{"compound": "AlB2-type UB2(10-11) surface", "system": "11.0 Å thick", "method": "HSE06", "density of states within about 0.2 eV of the Fermi level [states/eV per atom]": 0.501}
{"compound": "NaInGe2Cl6", "space_group": "C2/c, #15", "method": "r2SCAN+rVV10", "energy above hull [meV/atom]": 129, "cohesive energy [eV/atom]": 3.15, "density [g/cm³]": 2.93}
{"compound": "La4Cu3Sb8", "space_group": "P-4m2, #115", "method": "r2SCAN+rVV10", "reflectance (450 nm) [%]": 44, "reflectance (550 nm) [%]": 44, "reflectance (633 nm) [%]": 43, "reflectance (650 nm) [%]": 42}
{"compound": "AuCrS2", "space_group": "R-3m, #166", "method": "r2SCAN", "field gradient Vzz (Cr) [×10²¹ V/m²]": 1.45, "field gradient's asymmetry (Cr)": 0.00, "quadrupole coupling size (Cr) [MHz]": 5.25, "highest NQR line (Cr) [MHz]": 2.62, "field gradient Vzz (S) [×10²¹ V/m²]": 5.72, "field gradient's asymmetry (S)": 0.00}
{"compound": "TiSi39C40", "space_group": "Pm, #6", "system": "gap: HSE06, wavelength: 589, thickness: 500", "method": "r2SCAN", "computed Kane energy of the transition across the least direct gap [eV]": 0.01}
{"compound": "Y4Si3", "space_group": "I-43d, #220", "method": "r2SCAN", "nearest neighbours (Y–Si) [Å]": 2.88}
{"compound": "TaAuAl2", "space_group": "P4/mmm, #123", "method": "r2SCAN", "resistivity times mean free path along worst axis [×10⁻¹⁶ Ω m²]": 20.2}
{"compound": "CuInSeS", "space_group": "Cc, #9", "method": "r2SCAN", "quadrupole coupling size (In) [MHz]": 11.5, "highest NQR line (In) [MHz]": 1.90, "field gradient Vzz (Se) [×10²¹ V/m²]": -16.5, "field gradient's asymmetry (Se)": 0.38, "field gradient Vzz (S) [×10²¹ V/m²]": -5.97, "field gradient's asymmetry (S)": 0.75}
{"compound": "YZn", "space_group": "Pnma", "method": "r2SCAN", "field gradient Vzz (Y) [×10²¹ V/m²]": -2.20, "field gradient's asymmetry (Y)": 0.95, "field gradient Vzz (Zn) [×10²¹ V/m²]": 5.70, "field gradient's asymmetry (Zn)": 0.09, "quadrupole coupling size (Zn) [MHz]": 16.8, "highest NQR line (Zn) [MHz]": 5.04}
{"compound": "CaAg2MgF6", "space_group": "P21/c", "system": "holes", "method": "HSE06 + SOC", "remark": "The holes are so heavy that they may hop rather than move in bands, which the calculation assumes", "Seebeck coefficient at 300 K (doping 1e+18 per cm³) [μV/K]": 813, "Seebeck coefficient at 300 K (doping 1e+19 per cm³) [μV/K]": 614, "Seebeck coefficient at 300 K (doping 1e+20 per cm³) [μV/K]": 416, "Seebeck coefficient at 300 K (doping 1e+21 per cm³) [μV/K]": 215}
{"compound": "Ga5As3Se3", "space_group": "Pmm2", "system": "As vacancy, site 2g at 0 0.17 0.76", "method": "r2SCAN+rVV10 with HSE06 band edges", "remark": "further charges may be stable", "transition level above valence band (+1/-1) [eV]": 0.48, "transition level below conduction band (+1/-1) [eV]": 0.99, "transition level above valence band (-1/-2) [eV]": 1.25, "transition level below conduction band (-1/-2) [eV]": 0.22, "transition level above valence band (-2/-3) [eV]": 1.37, "transition level below conduction band (-2/-3) [eV]": 0.10}
{"compound": "LaCo4Al", "space_group": "Cmmm, #65", "method": "r2SCAN", "density [g/cm³]": 7.17}
{"compound": "K2CaZr(C2O4)4·8H2O", "space_group": "I-4, #82", "method": "r2SCAN+rVV10", "volume [Å³ per atom]": 11}
{"compound": "BaCoRhO6", "space_group": "P1, #1", "method": "r2SCAN+U and HSE06", "remark": "signs depend on the cell's orientation", "piezoelectric stress coefficient (e31) [C/m²]": 0.17, "piezoelectric stress coefficient (e32) [C/m²]": -0.15, "piezoelectric stress coefficient (e33) [C/m²]": 0.06, "piezoelectric stress coefficient (e34) [C/m²]": 0.04, "piezoelectric stress coefficient (e35) [C/m²]": 0.00, "piezoelectric stress coefficient (e36) [C/m²]": -0.06}
{"compound": "Li2TeCl6", "space_group": "P-31m, #162", "method": "r2SCAN+rVV10", "barrier to sliding [meV/Å²]": 0.96, "barrier to sliding, at the harder gap if there are two [meV/Å²]": 0.96}
{"compound": "MgNb4O10", "space_group": "P1, #1", "method": "r2SCAN + SOC", "remark": "The undoped crystal's own electrons and holes change the coefficient by 10 μV/K or more up to 10¹⁹ per cm³ at 600 K and up to 10²⁰ at 900 K, and the second set's often at heavier doping and lower temperature too. Those values, of which some even have their sign reversed, hang on the gap, and on giving electrons and holes the same relaxation time. r2SCAN usually makes a gap too narrow. HSE06 gives these bands a gap of 1.26 eV", "undoped Seebeck coefficient with scattering by density of states (300 K) [μV/K]": -692, "undoped Seebeck coefficient with scattering by density of states (600 K) [μV/K]": -406, "undoped Seebeck coefficient with scattering by density of states (900 K) [μV/K]": -293}
{"compound": "Nb4Cr2Si5", "space_group": "Ibam, #72", "method": "r2SCAN", "mean Bader charge (Nb) [e]": 0.87, "mean Bader charge (Cr) [e]": 0.50, "mean Bader charge (Si) [e]": -0.90}
{"compound": "LaNiPdGa", "space_group": "R3m, #160", "method": "r2SCAN", "plasma frequency [eV]": 4.87, "rms Fermi velocity [×10⁵ m/s]": 5.26, "resistivity times mean free path [×10⁻¹⁶ Ω m²]": 12.3, "lowest plasma frequency [eV]": 3.38, "highest plasma frequency [eV]": 5.47, "resistivity times mean free path along best axis [×10⁻¹⁶ Ω m²]": 10.2}
{"compound": "CsRbSrF4", "space_group": "I4mm, #107", "method": "r2SCAN", "electron mass (in the ab plane) [m_e]": 0.49, "electron mass (along c) [m_e]": 0.59}
{"compound": "AmSeS", "space_group": "P2_1/c, #14", "method": "r2SCAN", "field gradient Vzz (Se) [×10²¹ V/m²]": 32.7, "field gradient's asymmetry (Se)": 0.82, "field gradient Vzz (S) [×10²¹ V/m²]": -2.06, "field gradient's asymmetry (S)": 0.34, "quadrupole coupling size (S) [MHz]": 3.45, "highest NQR line (S) [MHz]": 1.76}
{"compound": "Pm6TcO12", "space_group": "R-3, #148", "method": "r2SCAN shifted to the HSE06 gap", "remark": "4f levels left out", "computed onset above band gap [eV]": 0.07, "onset of direct absorption at 10 per μm [eV]": 3.13, "direct absorption at 589 nm [per μm]": 0.00, "efficiency of an ideal solar cell 0.5 μm thick by direct absorption [%]": 13.2}
{"compound": "ZrGa", "space_group": "I41/amd", "method": "r2SCAN", "bulk modulus [GPa]": 123}
{"compound": "YbAu2", "space_group": "I4/mmm, #139", "method": "r2SCAN", "mean Bader basin volume (Yb) [Å³]": 14.7, "mean Bader basin volume (Au) [Å³]": 23.9}
{"compound": "LiTlO2", "space_group": "I4_1/amd, #141", "method": "r2SCAN", "strongest infrared line [cm-1]": 420, "strongest infrared line's intensity [km/mol]": 1072, "total infrared intensity [km/mol]": 3009, "highest polar longitudinal frequency [cm-1]": 552}
{"compound": "NiAl2", "space_group": "C2/m, #12", "system": "(100)-plane biaxial strain: +1.5%", "method": "LDA (VWN)", "computed band gap [eV]": 0.0}
{"compound": "KFeCl4", "space_group": "Pnna, #52", "method": "r2SCAN+U+rVV10", "Curie Weiss temperature [K]": -19}
{"compound": "As2S5", "space_group": "C2/c, #15", "method": "r2SCAN+rVV10 and r2SCAN", "strongest infrared line [cm-1]": 281, "strongest infrared line's intensity [km/mol]": 747, "total infrared intensity [km/mol]": 1500, "highest polar longitudinal frequency [cm-1]": 539}
{"compound": "Cu2ZnSnS4", "space_group": "I-4", "measured": "volume = 20.02 Å³/atom (293 K, diffraction)", "method": "PET-OMat-S (machine-learned potential)", "volume [Å³ per atom]": 20}
{"compound": "Pb6S5Se", "space_group": "P-3m1, #164", "system": "N at the S position (site 2 of 3), 1-in-15 replacement", "method": "N12", "remark": "doubtful: the moment doesn't fit the electron count, so bands are partly filled on this k-mesh", "net spin moment of the cell [μB]": 0.733, "largest spin moment on one atom [μB]": 0.102}
{"compound": "NiSe", "space_group": "R-3m", "system": "sheet, 3 layers", "method": "rVV10", "work function [eV]": 4.9}
{"compound": "Pd3PtZn6", "space_group": "P2_1/m, #11", "method": "r2SCAN", "computed band gap [eV]": 0.0}
{"compound": "RbCo2Se3", "space_group": "Cmcm, #63", "method": "r2SCAN", "quadrupole coupling size (Co) [MHz]": 33.8, "highest NQR line (Co) [MHz]": 6.84}